DFT-HSE06 run on hexagonal lanthanum sesquioxide (space group P-3m1, No. 164), N_O–V_La pair (remark: N_O–v_La(+4) may not be converged) finished: metastable transition level above valence band (+4/+3) = 1.84 eV, metastable transition level below conduction band (+4/+3) = 3.47 eV
DFT-r2SCAN run on monoclinic Cr4GaSc3Co4O16 (space group P2, No. 3) finished: largest atomic moment = 2.42 μB, magnetisation = 0.00 T, lead of parallel spins over the best other order = -65 meV per magnetic atom
DFT-HSE06 run on monoclinic BiAc2Rb3Se6 (space group C2/m, No. 12) finished: calculated band gap = 3.50 eV
r²SCAN+SOC run on BaLaCuSe2S (space group Cmcm), holes finished: Seebeck coefficient at 300 K (doping 1e+18 per cm³) = 537 μV/K, Seebeck coefficient at 300 K (doping 1e+19 per cm³) = 344 μV/K, Seebeck coefficient at 300 K (doping 1e+20 per cm³) = 178 μV/K, Seebeck coefficient at 300 K (doping 1e+21 per cm³) = 76 μV/K
DFT-PBEsol run on rhombohedral AcNaPo2 (space group R-3m, No. 166), (11-20) slab, thickness t = 9.6 Å finished: calculated band gap = 1.33 eV
DFT-r2SCAN run on tetragonal Pt2Pd2SeS3 (space group P-4m2, No. 115) finished: states at the Fermi level = 0.066 per eV per atom
DFT-HSE06 run on SrO (space group P63/mmc), on the lattice of BaO finished: calculated band gap = 3.40 eV [measured: unstrained SrO (Fm-3m): band gap = 5.8 eV]
r²SCAN+rVV10 run on monoclinic MnAgO2 (space group C2/m, No. 12), neutral V_O, 36-atom supercell (remark: not the ground state) finished: net spin moment of the cell = 36 μB, largest spin moment on one atom = 3.513 μB
DFT-r2SCAN run on Sr2OTe (space group P4/nmm), at 2 GPa finished: mean electron mass = 0.35 electron masses
r²SCAN and r²SCAN+rVV10 run on trigonal In2Y2SeS3 (space group P3m1, No. 156) (remark: signs depend on the cell's orientation) finished: Pockels coefficient (r33) = -7.36 pm/V, Pockels coefficient (r22) = -0.52 pm/V, Pockels coefficient (r13) = 0.32 pm/V, Pockels coefficient (r51) = -0.14 pm/V
DFT-r2SCAN run on orthorhombic GaAuY (space group Pnma, No. 62) finished: density = 9.58 g/cm³, energy above competing phases = 11 meV/atom, cohesive energy = 4.37 eV/atom, states at Fermi level = 0.39 per eV per atom
r²SCAN+rVV10 run on geversite (platinum diantimonide), (100) slab finished: surface energy = 1.08 J/m²
DFT-r2SCAN run on orthorhombic GaSc2As (space group Cmcm, No. 63) finished: mean interband ε2 from 800 to 2500 nm = 13
DFT-r2SCAN run on Sc4Pt3 (space group R-3) finished: mean Bader basin volume (Sc) = 10.9 Å³, mean Bader basin volume (Pt) = 29.3 Å³
DFT-r2SCAN run on hexagonal GaNbTaC (space group P6_3mc, No. 186) finished: bulk modulus = 199 GPa
DFT-PBEsol run on chalcopyrite AISe, (110) slab, thickness t = 6.4 Å finished: calculated band gap = 1.23 eV [measured: bulk AgInSe2 (I-42d): band gap = 1.2 eV (powder, optical band gap)]
r²SCAN+rVV10 run on orthorhombic CuSm2RbSe4 (space group Cmcm, No. 63) finished: rms displacement along one axis at 298 K (Rb) = 0.126 Å, rms displacement along one axis at 298 K (Sm) = 0.092 Å, rms displacement along one axis at 298 K (Cu) = 0.122 Å, rms displacement along one axis at 298 K (Se) = 0.099 Å
DFT-HSE06 run on rhombohedral Zr3RhS6 (space group R-3, No. 148) finished: calculated band gap = 0.00 eV
r²SCAN+rVV10 run on tetragonal ZrSe (space group I4_1md, No. 109), (105) slab finished: surface energy = 1.80 J/m²
DFT-HSE06 run on orthorhombic CoLaN3 (space group Cmmm, No. 65) finished: sizes of the largest moments within atomic spheres (Co) = 1.68 μB
DD-RSH-CAM run on monoclinic Ge2SiS4 (space group P2_1/c, No. 14), H_i finished: transition level above valence band (+1/-1) = 1.79 eV, transition level below conduction band (+1/-1) = 1.60 eV
revTPSS run on cubic RhKCs2Cl6 (space group Fm-3m, No. 225) (remark: doubtful: it includes the strain energy of another functional's geometry) finished: energy of formation = -1.51 eV per atom
DFT-r2SCAN run on PtGaS (space group P21) finished: elastic constant (C11) = 223 GPa, elastic constant (C12) = 73.9 GPa, elastic constant (C13) = 84.0 GPa, elastic constant (C22) = 232 GPa, elastic constant (C23) = 69.0 GPa, elastic constant (C33) = 236 GPa
r²SCAN+rVV10 run on monoclinic Zr2MgK2S6 (space group C2/m, No. 12) finished: energy above hull = 0.0 meV/atom, cohesive energy = 4.88 eV/atom, density = 2.94 g/cm³